Simulation summary

formula & symmetry & case & measured & functional & remark & result \\
\hline
Ta$_2$Nb$_2$CN$_3$ & Cm & -3% uniaxial strain along [100] & - & LDA (VWN) & - & density of states within about 0.2 eV of the Fermi energy 0.321 states/eV per atom \\
KReBr6 & R-3 & -3% biaxial strain in the (0001) plane & - & AM05 & - & density of states within about 0.2 eV of the Fermi energy 0.612 states/eV per atom; spin polarisation near the Fermi level 99.77 %; highest spin moment of any atom 1.534 μB \\
TiAgAl & P63/mmc & - & - & HISS & - & density of states within about 0.2 eV of the Fermi energy 0.492 states/eV per atom \\
VAu7 & I4/mmm & - & - & OFR2 & - & density of states within about 0.2 eV of the Fermi energy 0.453 states/eV per atom; spin polarisation near the Fermi level 37.38 %; highest spin moment of any atom 2.195 μB \\
MgLa$_3$O & Pm$\bar{3}$m & - & - & rSCAN & - & density of states within about 0.2 eV of the Fermi energy 0.729 states/eV per atom \\
ZrTe (zirconium monotelluride) & P$\bar{6}$m2 & - & - & HSE & - & density of states within about 0.2 eV of the Fermi energy 0.086 states/eV per atom \\
BaMoF$_6$ & R$\bar{3}$ & - & - & r²SCAN & doubtful: the average over energy may be far from the value at the Fermi level itself, and can even change the other way & density of states within about 0.2 eV of the Fermi energy 0.991 states/eV per atom \\
Hf$_3$Pt & Pm$\bar{3}$n & - & - & GGA-PBEsol & - & density of states within about 0.2 eV of the Fermi energy 1.103 states/eV per atom; modulus of rigidity (Hill average) 41.16 GPa; VRH Young's modulus 113.5 GPa; C11 264.5 GPa; C12 102.3 GPa; C44 25.18 GPa \\
Zr2Cu3AgSn4 & C222 & - & - & DFT-LDA & - & density of states within about 0.2 eV of the Fermi energy 0.454 states/eV per atom \\
BaIrRh$_2$In$_4$ & R$\bar{3}$m & +4.5% biaxial strain in the (11-20) plane, other dimensions held & - & r²SCAN+SOC & - & density of states within about 0.2 eV of the Fermi energy 0.580 states/eV per atom \\
TaMo$_2$CN$_2$ & P3m1 & - & - & GGA-PBEsol & - & density of states within about 0.2 eV of the Fermi energy 0.337 states/eV per atom \\
K$_2$TaRuO$_6$ & Fm$\bar{3}$m & - & - & DFT-LDA & not the ground state & density of states within about 0.2 eV of the Fermi energy 0.550 states/eV per atom; highest spin moment of any atom 0.000 μB \\
Au$_2$AgZn & P4/mmm & - & - & DFT-LDA & - & density of states within about 0.2 eV of the Fermi energy 0.284 states/eV per atom; average Fermi velocity 9.927 10⁵ m/s \\
RuInO$_4$ (0 0 1) surface & P2/c & 5.2 Å film & - & GGA-PBEsol & not the ground state & density of states within about 0.2 eV of the Fermi energy 0.409 states/eV per atom; spin polarisation near the Fermi level 56.55 %; highest spin moment of any atom 0.480 μB \\
Cu$_2$NiSiS$_4$ & I$\bar{4}$2m & - & - & rMS-RPBEl & not the ground state & density of states within about 0.2 eV of the Fermi energy 0.541 states/eV per atom; spin polarisation near the Fermi level -32.90 %; highest spin moment of any atom 1.093 μB \\
RhCo$_3$Ag$_3$Au & P$\bar{4}$m2 & - & - & GGA-PBEsol & - & density of states within about 0.2 eV of the Fermi energy 1.139 states/eV per atom; spin polarisation near the Fermi level -69.12 %; highest spin moment of any atom 1.847 μB \\
Nb$_2$TaAl & P4/mmm & - & - & GGA-PBEsol & - & density of states within about 0.2 eV of the Fermi energy 0.645 states/eV per atom; average Fermi velocity 3.492 10⁵ m/s; modulus of rigidity (Hill average) 72.63 GPa; VRH Young's modulus 191.5 GPa; C11 255.6 GPa; C12 150.6 GPa \\
VTaMnGe & F$\bar{4}$3m & on the lattice of VCrMnGe & - & GGA-PBEsol & - & density of states within about 0.2 eV of the Fermi energy 1.004 states/eV per atom; average Fermi velocity 2.921 10⁵ m/s; highest spin moment of any atom 0.000 μB \\
In7Te & Fm-3m & -1.6% uniaxial strain along [111] & - & GGA-PBEsol & doubtful: the k-mesh, or the interpolation on it, may be too coarse & density of states within about 0.2 eV of the Fermi energy 0.385 states/eV per atom; total energy per atom referenced to zero strain 1.339 meV per atom; uniaxial stress (tension positive) -0.977 GPa \\
BaMn$_2$Ge$_2$ & I4/mmm & - & ordered moment = 3.6 μB (for Mn, 2 K, neutron diffraction) & SOGGA & - & density of states within about 0.2 eV of the Fermi energy 0.610 states/eV per atom; spin polarisation near the Fermi level -47.30 %; highest spin moment of any atom 2.290 μB \\
cubic Laves phase NbCo$_2$ & - & - & - & WC & doubtful: the average over energy may be far from the value at the Fermi level itself, and can even change the other way & density of states within about 0.2 eV of the Fermi energy 1.576 states/eV per atom \\
Nb$_2$Ru$_2$CN$_2$ & Imm2 & - & - & GGA-PBEsol & - & density of states within about 0.2 eV of the Fermi energy 0.505 states/eV per atom \\
TiTa$_2$NbC$_2$ & Pm & - & - & HISS & - & density of states within about 0.2 eV of the Fermi energy 0.372 states/eV per atom \\
KCu4P3 & R-3m & - & - & GGA-PBEsol & - & density of states within about 0.2 eV of the Fermi energy 0.447 states/eV per atom; modulus of rigidity (Hill average) 29.55 GPa; VRH Young's modulus 77.73 GPa; C11 120.8 GPa; C12 65.23 GPa; C13 37.35 GPa \\